| Compound | Space group | Case | Functional | Remark | Result | measured |
|---|---|---|---|---|---|---|
| MgHg2Se3 | Imm2 | N on Se's site, site 2b at 0 0.5 0.27, in the growth that favours it most | r2SCAN+rVV10 with HSE06 band edges | further charges may be stable | defect formation energy of the +3 charge state for E_F at the valence band edge 3.55 eV; defect formation energy of the +2 charge state for E_F at the valence band edge 3.56 eV; defect formation energy of the +1 charge state for E_F at the valence band edge 3.70 eV; defect formation energy of the -1 charge state for E_F at the valence band edge 3.86 eV | - |
| MoPt2Cu | P4/mmm | - | r2SCAN | - | electric field gradient V_zz at Cu 1.71 ×10²¹ V/m²; η_Q(Cu) 0.00 | - |
| FeCl3 | P312, No. 149 | - | r2SCAN+U+rVV10 | - | largest spin magnetic moment in an atom-centered sphere 4.06 μ_B | FeCl3 (rhombohedral): ordered moment 4.3 μB (for Fe, neutron diffraction) |
| Na2Li2B2O5 | Cmcm, No. 63 | at 300 K | r2SCAN | - | force from third-order IFCs as % of that from second-order IFCs at classical thermal displacements 15 | - |
| HfRhIrSn | F-43m, No. 216 | - | r2SCAN | - | mean Hf Bader volume 12.4 Å³; mean Rh Bader volume 17.9 Å³; mean Ir Bader volume 21.5 Å³; mean Sn Bader volume 16.1 Å³ | - |
| YMgAl | P-62m, No. 189 | - | r2SCAN | - | volume-normalised absorption cross-section of a small spherical particle in water over 400–700 nm 16 μm²/μm³; volume-normalised absorption cross-section of a small spherical particle in water over 700–1350 nm 3.4 μm²/μm³ | - |
| Mg3Ag6In2 | C2/m, No. 12 | - | r2SCAN | - | electric field gradient V_zz at In -8.68 ×10²¹ V/m²; η_Q(In) 0.07; modulus of the indium nuclear quadrupole coupling e²Qq/h 162 MHz; frequency of the uppermost In NQR line 27.0 MHz | - |
| Rb2RhNp3O12 | P-1, No. 2 | - | r2SCAN | - | site-resolved magnetic moment (Rh) 0.50 μ_B | - |
| La2IrCu | P2_1/m, No. 11 | - | r2SCAN | - | B_0 69 GPa | - |
| W | Pm-3n | - | PBEsol | - | average volume per atom 15.9 A^3/atom | volume 16.42 Å³/atom (diffraction) |
| Au3CuAg2 | C2/m, No. 12 | - | r2SCAN | - | lowest zone-center optical phonon frequency (negative if imaginary) 60.98 cm^-1 | - |
| Sr6YRh(BO3)6 | R-3, No. 148 | at 600 K | r2SCAN | - | lattice thermal conductivity κ_L of an individual 100 nm crystallite along the a axis 1.1 W m-1 K-1; b-axis lattice thermal conductivity of a single 100 nm grain 1.1 W m-1 K-1; lattice thermal conductivity along the c axis within a single 100 nm grain 1.4 W m-1 K-1 | - |
| Cs3Bi2Br9 perovskite | - | (10-11) face, half a plane of Br termination above CsBr | r2SCAN+rVV10 | - | specific surface energy 0.19 J/m² | - |
| PbC10N2H8Br2 | C2/m | - | r2SCAN+rVV10 | - | E_above_hull 192 meV atom⁻¹; atomization energy per atom 4.97 eV per atom; volumetric mass density 2.83 g/cm^3; SOC-corrected formation energy -0.108 eV per atom | - |
| OsAs4 | C2/m | temperature: 300, mass of: Os, mass: 55.8 | Boltzmann equation in r2SCAN, with Os's mass set to 55.8 | - | directionally averaged κ_L at 300 K from the r2SCAN phonon BTE with one element's mass altered 29.52 W m-1 K-1; lattice thermal conductivity along the most conductive direction at 300 K (BTE, r2SCAN, atomic mass of one element changed) 32.78 W m-1 K-1; lowest directional κ_L at 300 K (r2SCAN, phonon BTE, mass of one element altered) 23.16 W m-1 K-1; ratio of κ_ph along the most conductive direction to that along the least conductive at 300 K with one element assigned a different mass (Boltzmann transport, r²SCAN meta-GGA) 1.42; isotopically pure average lattice thermal conductivity at 300 K (r2SCAN, BTE, one element's mass changed) 29.57 W m-1 K-1; average phonon linewidth-to-frequency ratio at 300 K from the r2SCAN Boltzmann transport equation with the mass of one element modified 0.30 % | - |
| BaUSi2O8 | Cmcm, No. 63 | - | r2SCAN | - | m_h* (∥ a) 4.0 m0; hole effective mass along the b axis 11 m0; hole effective mass along the c axis 18 m0 | - |
| AgCrS2 | R3m, No. 160 | - | r2SCAN + SOC | - | magneto-crystalline anisotropy energy density K_MCA -0.33 MJ/m³; magnetocrystalline energy -0.15 meV per magnetic atom | - |
| Pd5Zn2Al | Pbam | - | r2SCAN | - | imaginary dielectric function ε_2 (interband only) at 3 eV 9.0; imaginary dielectric function ε_2 (interband only) at 5 eV 5.0 | - |
| Ta4MoFe | P4/mmm, No. 123 | (100) face, half a plane of Ta2Mo termination above Ta2Fe | r2SCAN | - | specific surface energy 3.31 J/m² | - |
| ScInTe3 | R3m, No. 160 | - | r2SCAN+rVV10 | - | B_0 30 GPa | - |
| NdRhSi3 | I4mm, No. 107 | - | r2SCAN | - | unscreened Drude plasma energy 4.33 eV; minimum Drude plasma frequency over polarization directions 3.86 eV; lowest plasmon energy ħω_pl 16.97 eV; solar absorptivity of the opaque material 43 %; T_vis of a 10 nm film 21 %; spectral width of the hyperbolic regime 0.00 eV | - |
| alpha-ThSi2 | - | - | r2SCAN | - | imaginary dielectric function ε_2 (interband only) at 0.5 eV 101; imaginary dielectric function ε_2 (interband only) at 0.75 eV 64; imaginary dielectric function ε_2 (interband only) at 1 eV 45; imaginary dielectric function ε_2 (interband only) at 1.25 eV 30; imaginary dielectric function ε_2 (interband only) at 1.5 eV 32; imaginary dielectric function ε_2 (interband only) at 2 eV 16 | - |
| CaEuAuAs | F-43m, No. 216 | - | HSE06 | - | calculated smallest valence-to-conduction band separation at the same k-point 0.57 eV | - |
| CrPt6Zn | P4/mmm, No. 123 | - | r2SCAN | - | mean Cr Bader volume 9.3 Å³; mean Pt Bader volume 16.5 Å³; mean Zn Bader volume 9.8 Å³ | - |